the RPA on the volume (on PBEsol's orbitals) run on Cl1 Na3 O1 (space group Pm-3m) finished: equilibrium volume V_0 within the random phase approximation (RPA) = 17.93 Å3/atom [measured: volume 18.18 Å³/atom (diffraction)]